{"formula": "Br2Sr2Te", "sg": "No. 166", "case": "+2.25% axial strain along [0001] at fixed cross-section", "xc": "MACE-MPA-0+D3(BJ) (machine-learned potential)", "lowest zone-centre optic mode frequency (negative when imaginary) [1/cm]": 51.79}
{"formula": "AsBSi2", "sg": "No. 122", "case": "valence-band holes", "xc": "r2SCAN + SOC", "remark": "The undoped crystal's own electrons and holes change the coefficient by 10 μV/K or more up to 10¹⁸ per cm³ at 300 K, up to 10¹⁹ at 600 K and up to 10²⁰ at 900 K, and the second set's often at heavier doping and lower temperature too. Those values hang on the gap, and on giving electrons and holes the same relaxation time. r2SCAN usually makes a gap too narrow. HSE06 gives these bands a gap of 0.58 eV", "maximum PF/τ at room temperature with a Seebeck coefficient of at least 100 μV/K in magnitude [×10¹⁰ W/(m K² s)]": 11}
{"formula": "Al17N3O21", "sg": "No. 1", "case": "C_N, 1a (0.48, 0.24, 0.51)", "xc": "r2SCAN with HSE06 band edges", "no. of unpaired e⁻ (charge +3)": 0.00, "no. of unpaired e⁻ (charge +2)": 1, "no. of unpaired e⁻ (charge +1)": 0.00, "no. of unpaired e⁻ (charge 0)": 1, "no. of unpaired e⁻ (charge -1)": 0.00}
{"formula": "GeSi4Sn3", "sg": "No. 25", "case": "+1.6% (010) biaxial strain", "xc": "MACE-MPA-0 (machine-learned potential)", "lowest zone-centre optic mode frequency (negative when imaginary) [1/cm]": 63.80}
{"formula": "(NH4)4P2O7", "sg": "C2/c", "xc": "r2SCAN+rVV10", "effective hole mass parallel to b [mₑ]": 10, "hole effective mass along a [mₑ]": 21}
{"formula": "Ga2GeMgN4", "sg": "No. 121", "case": "v_Mg, at the chemical potential limit most favorable to the defect", "xc": "r2SCAN with HSE06 band edges", "defect formation energy at the valence band maximum (q = +4) [eV]": 5.02, "defect formation energy at the valence band maximum (q = +2) [eV]": 5.58, "defect formation energy at the valence band maximum (q = -1) [eV]": 7.36, "defect formation energy at the valence band maximum (q = -2) [eV]": 9.34}
{"formula": "Ge3Si2Sn", "sg": "No. 6", "xc": "r2SCAN-L", "remark": "doubtful: it includes the strain energy of another functional's geometry", "E_form [eV/atom]": 0.1}
{"formula": "In2SbTe5", "sg": "I4/mmm", "xc": "r2SCAN+rVV10", "volumetric mass density [g/cm³]": 6.70, "formation energy with respect to competing phases [meV/atom]": 119, "cohesive energy of the solid [eV/atom]": 2.76, "D(EF) [per eV per atom]": 0.37}
{"formula": "AlBRu2Sm", "sg": "No. 63", "xc": "a learned potential, on a structure that the potential relaxed and DFT didn't", "volume of the MLFF-optimized structure without DFT optimization [Å³/atom]": 16.23, "ΔEf with both energy and relaxation from an ML potential instead of DFT [eV/atom]": -0.414, "ML-potential decomposition energy (negative if stable, structure relaxed by the potential and not by DFT) [meV/atom]": 139}
{"formula": "AsBa2", "sg": "No. 225", "xc": "hybrid DFT (HSE06)", "average volume per atom [Å³/atom]": 40, "experiment": "AsBa2 (I4/mmm): volume 38.07 Å³/atom (diffraction)"}
{"formula": "RbAuHfTe3", "sg": "P21/m", "xc": "r2SCAN+rVV10", "E_hull [meV/atom]": 0.0, "cohesive energy of the solid [eV/atom]": 4.01, "volumetric mass density [g/cm³]": 7.47, "formation enthalpy with spin-orbit coupling [eV/atom]": -0.866}
{"formula": "C14H6CaCuN2O8", "sg": "No. 14", "xc": "r2SCAN+rVV10", "electron m* at 7° relative to the a axis [mₑ]": 34}
{"formula": "C40 Si2Ta", "xc": "r2SCAN+rVV10", "E_form [eV/atom]": -0.5, "experiment": "formation enthalpy -119.3 kJ/mol (298 K)"}
{"formula": "AlLaSe3", "sg": "No. 12", "xc": "r2SCAN+rVV10", "46 component of the elastic stiffness tensor in Voigt notation [GPa]": 1.7}
{"formula": "Sr2MnCrO6", "sg": "Fm-3m", "xc": "r2SCAN+U", "volumetric mass density [g/cm³]": 5.68}
{"formula": "As7O12Sb", "sg": "No. 1", "xc": "r2SCAN+D3(BJ)", "conduction-band effective mass [mₑ]": 1.43}
{"formula": "O2Si", "sg": "No. 122", "case": "Al_Si", "xc": "r2SCAN with HSE06 band edges", "remark": "further charges may be stable", "no. of unpaired e⁻ (charge 0)": 1, "no. of unpaired e⁻ (charge -1)": 0.00}
{"formula": "Al2Ba2Mg", "sg": "No. 12", "xc": "DFT (r2SCAN)", "E_form [eV/atom]": -0.2}
{"formula": "CuO3Ta", "sg": "No. 12", "xc": "DFT (r2SCAN)", "volumetric mass density [g/cm³]": 7.08, "formation energy with respect to competing phases [meV/atom]": 42, "cohesive energy of the solid [eV/atom]": 6.32}
{"formula": "S4SiTl4", "sg": "No. 9", "case": "As_S, 4a site (0.47, 0.06, 0.62), most favorable growth conditions for the defect", "xc": "r2SCAN+rVV10 with HSE06 band edges", "defect formation energy E^f for a mid-gap Fermi level [eV]": 0.48}
{"formula": "AlBaGaSe4", "sg": "No. 125", "case": "valence-band holes", "xc": "HSE06 + SOC", "maximum PF/τ at room temperature [×10¹⁰ W/(m K² s)]": 8.7, "maximum PF/τ at 600 K [×10¹⁰ W/(m K² s)]": 21, "maximum PF/τ at 900 K [×10¹⁰ W/(m K² s)]": 28}
{"formula": "O6Pb2Sn", "sg": "No. 136", "xc": "DFT (r2SCAN)", "volumetric mass density [g/cm³]": 8.67, "formation energy with respect to competing phases [meV/atom]": 9, "cohesive energy of the solid [eV/atom]": 4.14}
{"formula": "SrWO4(001) covered by BaTe(100)", "xc": "r2SCAN+rVV10", "work of separation [J m-2]": 0.409, "shortest distance across the interface [Å]": 2.84, "interface dipole potential [eV]": 0.137}
{"formula": "wolframite-type MgWO4", "sg": "P2/c", "case": "+2% biaxial strain in the (001) plane, other dimensions held", "xc": "PET-OMAD-S (machine-learned potential)", "total energy per atom referenced to zero strain [meV/atom]": 7.950, "mean in-plane stress σ∥ (positive = tensile) [GPa]": 5.475}
{"formula": "C22H24O2", "sg": "No. 2", "xc": "hybrid DFT (HSE06)", "calculated band gap Eg [eV]": 3.3}
{"formula": "AlNi4Si3", "sg": "No. 146", "xc": "DFT (r2SCAN)", "bare conduction-electron plasma energy Ep [eV]": 3.12, "lowest volume plasmon energy Ep [eV]": 20.86, "total solar absorptance of an opaque surface [%]": 45, "fraction of daylight transmitted by a 10-nm-thick film [%]": 18, "spectral extent of optical hyperbolicity [eV]": 0.00, "mean imaginary part of the interband dielectric function from 800 to 2500 nm": 32}
{"formula": "H2Np2PSe", "sg": "No. 164", "xc": "DFT (r2SCAN)", "neptunium site moment [μB]": 3.03, "phosphorus site moment [μB]": -0.17, "selenium site moment [μB]": -0.09}
{"formula": "BaSb", "sg": "No. 189", "case": "valence-band holes", "xc": "r2SCAN + SOC", "remark": "The undoped crystal's own electrons and holes change the coefficient by 10 μV/K or more up to 10¹⁹ per cm³ at 600 K and up to 10²⁰ at 900 K, and the second set's often at heavier doping and lower temperature too. Those values, of which some even have their sign reversed, hang on the gap, and on giving electrons and holes the same relaxation time. r2SCAN usually makes a gap too narrow. HSE06 gives these bands a gap of 0.50 eV", "Seebeck coefficient at room temperature and a carrier concentration of 1e+18 cm⁻³ [uV/K]": 422, "Seebeck coefficient at room temperature and a carrier concentration of 1e+19 cm⁻³ [uV/K]": 239, "Seebeck coefficient at room temperature and a carrier concentration of 1e+20 cm⁻³ [uV/K]": 87}
{"formula": "BaF7NaZr", "sg": "No. 62", "case": "at 300 kelvin", "xc": "DFT (r2SCAN)", "κL ∥ a (within one 100 nm grain) [W/(m K)]": 1.1, "grain-interior phonon thermal conductivity parallel to b at 100 nm grain size [W/(m K)]": 1.6, "phonon thermal conductivity in the c direction inside one 100 nm grain [W/(m K)]": 0.87}
{"formula": "CaCdI4", "sg": "C2/m", "xc": "r2SCAN + SOC", "hole-band spin splitting [meV]": 0.00, "coefficient α of the SOC-induced valence-band spin splitting [eV Å]": 0.00, "SOC-induced conduction-band spin splitting [meV]": 0.00, "k-linear conduction-band spin-splitting coefficient [eV Å]": 0.00}
{"formula": "Al8Co4Hf", "sg": "No. 139", "xc": "DFT (r2SCAN)", "mean Bader basin volume V_Bader of Hf [Å³]": 15.0, "mean Bader basin volume V_Bader of Co [Å³]": 22.1, "mean Bader basin volume V_Bader of Al [Å³]": 8.9}
{"formula": "CuO8Ta3", "sg": "No. 72", "xc": "hybrid DFT (HSE06)", "calculated smallest valence-to-conduction band separation at the same k-point [eV]": 2.60}